Simulation summary

corundum-type Co4Nb2O9 | r2SCAN0 | Co spin moment 2.65 μ_B; vs measured: ordered moment 2.32 μB (trigonal, for Co, neutron diffraction)
Mo (110) deposited on SrO (110) | r2SCAN+rVV10 (remark: this method failed a lab check: a work of adhesion's change between two substrates) | ideal work of separation (W_sep) 1.78 J m-2 | metal–substrate work of adhesion W_a (not exceeding 2σ_metal) 1.78 J m-2 | wetting angle 118 degrees
AlCuGeS4 (space group I-4) | r2SCAN | shear modulus 33.6 GPa | Young's modulus 83.1 GPa | negative ratio of transverse to axial strain 0.24 | volumetric mass density 3.44 g/cm³ | B 52.8 GPa | universal anisotropic index 0.77; vs measured: AlCuGeS4 (tetragonal): density 3.4 g/cm³ (calculated from lattice parameters, X-ray)
HO4ScSe (space group P-1) | HSE06 | calculated E_g (direct) 5.69 eV | calculated band gap including spin-orbit coupling 5.69 eV
AmO6Ra2Sb (space group R-3m) | r2SCAN shifted to the HSE06 gap | long-wavelength refractive index 1.98 | high-frequency relative permittivity 3.92 | RI at 589 nm 2.04 | threshold energy for direct absorption of 1 per micrometer 2.73 eV | calculated energy difference ΔE (absorption onset minus band gap) 0.07 eV | threshold energy for direct absorption of 10 per micrometer 3.16 eV
bromellite (beryllium monoxide) | HSE06 | calculated E_g (direct) 9.58 eV; vs measured: band gap 10.59 eV (ground-state structure, not zinc-blende; at Γ)
indium monoantimonide-I, +0.8% (110) biaxial strain | HSE06 | calculated minimum direct band gap 0.230 eV; vs measured: unstrained InSb (zincblende, F-43m): band gap 0.18 eV (298 K)
Ag2Co3Cu (space group C2/m) | PET-OMat-S (machine-learned potential) | compression modulus 128 GPa
YLuLa2O6 (space group P-3m1) | PBEsol | effective mass of electrons 0.48 mₑ
Sr6SeS5 (space group C2/m), F on S's site, site 4h at 0 0.17 0.5, in the growth that favours it most | r2SCAN+rVV10 with HSE06 band edges | defect formation energy at mid-gap -0.40 eV
Y2Pd3ZnSi4 (space group P-4m2) | r2SCAN | imaginary part of the interband dielectric function at 3 eV 12 | imaginary part of the interband dielectric function at 5 eV 7.8
YCo2Si (space group Cmcm) | PBEsol | cell volume per atom 15 Å^3/atom
LiRbS2Zn (space group I-4m2) | PBEsol | frequency of the lowest Γ-point optical mode (negative values denote imaginary frequencies) 68.89 cm⁻¹ | mean phonon thermal conductivity κ_ph at a temperature of 300 K 2.655 W m⁻¹ K⁻¹ | in-plane (⊥ c) lattice thermal conductivity at 300 K 3.242 W m⁻¹ K⁻¹ | κ_L along the c axis at 300 K 1.482 W m⁻¹ K⁻¹ | average lattice thermal conductivity of the isotopically pure crystal at 300 K 2.703 W m⁻¹ K⁻¹
IrNiRhW (space group I-4m2) | r2SCAN | imaginary part of the interband dielectric function at 3 eV 40 | imaginary part of the interband dielectric function at 5 eV 8.7
AuGa2Mg6 (space group P-62m) | r2SCAN | 450 nm reflectance 75 % | 550 nm reflectance 77 % | 633 nm reflectance 79 % | 650 nm reflectance 80 %
Li4VF7 (space group F-43m) | r2SCAN+U | ΔE_hull 32 meV per atom | volumetric mass density 2.48 g/cm³
PdRu6Ta5 (space group Immm) | r2SCAN | L* 80 | a* value -1 | b* value 0.00 | chroma C* 1
Cu2O7PV (space group Cm) | r2SCAN | cell volume per atom 12 Å^3/atom
AcBaNO (space group Pca21) | r2SCAN+rVV10 | distance between the nearest actinium and oxygen atoms 2.50 Å | distance between the nearest actinium and nitrogen atoms 2.54 Å | distance between the nearest barium and oxygen atoms 2.63 Å
bismuth orthoborate (space group P21/c), O_{i} | r2SCAN with HSE06 band edges (remark: further charges may be stable) | 0–0 transition energy for electron capture starting from charge state -1 3.11 eV | relaxation energy for electron capture in charge state -1 1.47 eV | mean energy of the phonons coupled to electron capture by a center of charge -1 70 meV | classical activation energy for non-radiative electron capture by a centre of charge -1 0.46 eV | E_em (radiative e⁻ capture, initial charge -1) 1.64 eV | luminescence band width at 300 K for capture of an electron by the defect with charge -1 0.81 eV
Al16Fe3Y4 (space group P4/mmm) | r2SCAN | 4d-projected local density of states at the Fermi level per eV per yttrium atom 0.33 | 3d-projected local density of states at the Fermi level per eV per iron atom 0.82 | 3p-projected local density of states at the Fermi level per eV per aluminum atom 0.18
Al2Br8Pt (space group C2/m) | r2SCAN+rVV10 | ΔE_hull 33 meV per atom | atomization energy per atom 3.27 eV/atom | volumetric mass density 4.28 g/cm³ | formation energy with SOC -0.942 eV/atom
CF7Y (space group P21) | r2SCAN+rVV10 | volumetric mass density 3.28 g/cm³ | energy relative to competing phases 105 meV per atom | atomization energy per atom 5.07 eV/atom
LuNi0.25Mn0.75O3 (space group P21/c), random alloy | r2SCAN+U | mean abs. μ_spin in Mn spheres 3.15 μ_B | mean abs. μ_spin in Ni spheres 1.65 μ_B
HgBe2Te3 (space group Imm2) | HSE06 | calculated E_g (direct) 2.10 eV | calculated band gap including spin-orbit coupling 1.68 eV
cubic perovskite KO3Pa, V_{O}⁰, oxygen-rich environment | r2SCAN | E_f 6.5 eV
Ir2Cu2Zn5 (space group P-1) | r2SCAN | cell volume per atom 13 Å^3/atom
trigonal ThCu2P2 (0001)/rhombohedral InSe (0001) junction | r2SCAN+rVV10 | separation work 0.663 J m-2 | minimum distance across the interface d_min 2.52 Å | interfacial dipole energy 0.443 eV
B4Hf3Ta (space group Pm) | r2SCAN | avg. Bader charge (Hf) 1.43 e | avg. Bader charge (Ta) 0.89 e | avg. Bader charge (B) -1.29 e
V3N (space group P-6m2) | PBEsol | cell volume per atom 11 Å^3/atom
KTaO3/CaHf0.5Sn0.5O3 on CaHf0.5Sn0.5O3(001) | a dielectric-dependent hybrid+SOC (remark: this method failed a lab check: barrier for electrons) | band offset CBM(CaHf0.5Sn0.5O3) − CBM(KTaO3) 2.572 eV
Al2SnSe (space group I-42d) | r2SCAN | frequency of the lowest Γ-point optical mode (negative values denote imaginary frequencies) 71.40 cm⁻¹ | mean electronic dielectric constant ε_∞ 11.13 | isotropically averaged refractive index n(λ → ∞) 3.336